Calculated properties

r2SCAN gives K2Na3B3 [I4/mmm, tetragonal] (non-spin-polarized) a ΔEf of 0.01 eV/atom.
r2SCAN predicts that MnFe4SiB2 [I4/mcm, tetragonal] (600 K) has a median mean free path Λ of thermal energy carriers of 21 nm, a median heat-carrier speed of 3.7 km/s and a median heat-carrier lifetime of 6.0 ps.
r2SCAN gives D022 VNi3 [I4/mmm, tetragonal] a ΔEf of -0.23 eV/atom.
r2SCAN with HSE06 band edges gives an O_N center in NaLiB2N2H10 [P-1, triclinic] (2i site, fractional coordinates 0.49, 0.22, 0.12, in equilibrium with the competing phases the host would decompose into) a formation energy with the Fermi level at midgap of 2.52 eV.
PBE0 gives Mn2Mo3O8 [P63mc, hexagonal] a spin moment at the Mn site of 4.20 μ_B and a spin moment at the Mo site of 0.00 μ_B. Measurements on it find an ordered moment of 4.3 μB (for Mn, 4.2 K, neutron powder diffraction).
MACE-MPA-0 (machine-learned potential) gives Li4S3OH4 [Pm, monoclinic] a V/N of 14.0 Å³ per atom.
PET-OMat-S (machine-learned potential) predicts that ordered Cs0.5Li0.5I [P4/nmm, tetragonal] (uniaxially strained by -1.5% along [001]) has a strain energy per atom of 0.594 meV/atom and a uniaxial stress (tension positive) of -0.306 GPa.
r2SCAN gives CoZr4S8 [C2/m] (remark: metallic, and in good metals electrons carry most of the heat) a B/G of 1.57, a longitudinal acoustic velocity of 5.12 km/s, a transverse wave speed cT of 3.00 km/s, a Debye-averaged speed of sound of 3.33 km/s, a TD of 362 K and a κph,min of 0.83 W m-1 K-1.
r2SCAN+rVV10 with HSE06 band edges predicts that a Mg_Ge center in GeO [Pca21, orthorhombic] has an emission FWHM at 300 K for hole capture in charge state -1 of 0.42 eV.
r2SCAN predicts that YbCoH4 [Cmcm] has a μ_0M_s of 0.24 T and a DOS spin polarization at EF of 100 %.
r2SCAN+SOC gives BaCuN [C2/c] (remark: The undoped crystal's own electrons and holes change the coefficient by 10 μV/K or more up to 10²⁰ per cm³ at 300 K, up to 10²⁰ at 600 K and up to 10²¹ at 900 K, and the second set's often at heavier doping and lower temperature too. Those values, of which some even have their sign reversed, hang on the gap, and on giving electrons and holes the same relaxation time. r2SCAN can close a real gap. HSE06 gives these bands a gap of 0.55 eV) a thermopower S (undoped, best-conducting direction, 300 K) of -44 μV/K, a thermopower S (undoped, best-conducting direction, 600 K) of -61 μV/K, a thermopower S (undoped, best-conducting direction, 900 K) of -62 μV/K, an intrinsic thermopower along the second most conductive direction at 300 K of -44 μV/K, an intrinsic thermopower along the second most conductive direction at 600 K of -64 μV/K and an intrinsic thermopower along the second most conductive direction at 900 K of -86 μV/K.
r2SCAN predicts that CaUSbO2 [I4mm, tetragonal] has a nearest-neighbour U–O distance of 2.19 Å, a nearest-neighbour Ca–O distance of 2.35 Å and a nearest-neighbour Ca–Sb distance of 3.46 Å.
r2SCAN+SOC gives free holes in TlIn3F10 [Pmma, orthorhombic] (remark: The holes are so heavy that they may hop rather than move in bands, which the calculation assumes) a thermoelectric power at 600 K and a carrier density of 1e+18 cm⁻³ of 802 μV/K, a thermoelectric power at 600 K and a carrier density of 1e+19 cm⁻³ of 604 μV/K, a thermoelectric power at 600 K and a carrier density of 1e+20 cm⁻³ of 405 μV/K and a thermoelectric power at 600 K and a carrier density of 1e+21 cm⁻³ of 204 μV/K.
HSE06+BSE predicts that CsRbCaF4 [I4mm, tetragonal] has a binding energy of the first direct exciton of 1.449 eV, a lowest optically allowed excitonic transition energy of 6.688 eV and a refractive index n at 589 nm with electron-hole interaction of 1.540.
PBEsol gives YZrSn [I4/mmm, tetragonal] a V/N of 25.0 Å³ per atom.
HSE06 gives substitutional Sn on the Si site at the ScSi(010)/Si(001) interface (sheet concentration of 1.69×10¹⁴ atoms/cm²) (remark: an idealized interface; the same calculation in r2SCAN failed its lab check) an energy change on moving the impurity from the main interface site to a substitutional site in the silicon interior of 0.04 eV, an energy for Si-site substitution in the third atomic layer of Si with respect to the main interfacial site of 0.03 eV, a relative energy when substituting for Si in the first Si atomic layer (main interface site = 0) of 0.00 eV and a ΔE (substituting for Si in bulk ScSi, relative to the main interface site) of 0.20 eV.
HSE06 predicts that Sn_Si–C_Si in α-quartz SiO2 [P3221, trigonal] has a total spin moment for q = +1 of 1 μ_B and a total spin moment for q = 0 of 0 μ_B.
PET-OMat-S (machine-learned potential) gives RhPtAs [F-43m] a bulk modulus B0 of 169 GPa.
HSE06 predicts that InGeBr3 [Cmcm] has a computed bandgap of 2.40 eV.
r2SCAN gives Ir2VTe6 [C2/m, monoclinic] a V/N of 25.1 Å³ per atom.
GAM predicts that Ga2AsSb [P3m1] (at 2 GPa) has a lowest zone-centre optic mode frequency (negative when imaginary) of 39.91 cm⁻¹.
r2SCAN predicts that a (210)-oriented surface of rock-salt KH (terminated by KH over KH, from the bulk band edges) has a surface electron affinity (EA) of 0.22 eV.
PET-OMAD-S (machine-learned potential) predicts that Ta3Al5 [Cmmm, orthorhombic] has a modulus of rigidity (Hill average) of 69.02 GPa, a Young's modulus E in the Hill approximation of 177.9 GPa, a νH of 0.289, a polycrystalline longitudinal sound velocity of 5.147 km/s, a transverse acoustic velocity vT in polycrystalline form of 2.805 km/s and a Debye temperature ΘD from the average sound velocity of 369.4 K.
r2SCAN+U predicts that CaPuO2(SeO3)2 [P-1, triclinic] has a ΔEf of -2.04 eV/atom.
r2SCAN+SOC predicts that LaCo3Pd2 [Cmmm, orthorhombic] has a net magnetic moment μ of 0.84 μB/atom.
r2SCAN predicts that Na3Sc(BO3)2 [P21/c, monoclinic] has an electronic contribution to the dielectric constant of 2.88, an ionic part of the relative permittivity of 7.59, an optical index n of 1.70, a birefringence Δn of 0.102, a sub-gap reflectivity R of 0.067 and an electronic contribution to the polarizability of 12.1 Å³ per formula unit.
r2SCAN gives TiNi2Ga5 [I4/mmm] a shear modulus G of 71.4 GPa, a Young's modulus (Y) of 181 GPa, a Poisson's ratio of 0.27, a ρ of 7.81 g cm⁻³, a bulk modulus B of 132 GPa and a universal anisotropy of 0.03.
r2SCAN+SOC predicts that Nb4MoFe [P4/mmm, tetragonal] has an orbital moment of Fe for c-axis magnetisation of 0.039 μ_B and an orbital contribution to the Fe magnetic moment with spins oriented along the a axis of 0.040 μ_B.
r2SCAN+U predicts that Li3CoGa3O8 [R-3m, rhombohedral] has an E_hull of 53 meV/atom and a ρ of 5.00 g cm⁻³.
GFN1-xTB (tight binding) gives WC-type ZrS (biaxial ε∥ = -2%, (10-10) plane) a V/N of 19.4 Å³ per atom. In the lab, unstrained ZrS (P4/nmm) shows a volume of 19.88 Å³/atom (diffraction).
r2SCAN with HSE06 band edges gives Se on As's site in ZnAs [Pbca] (in the growth that favours it most) a formation energy with the Fermi level at midgap of 1.34 eV.
PBE0 gives Ca2Hf7O16 [R-3, rhombohedral] a ΔEf of -3.58 eV/atom.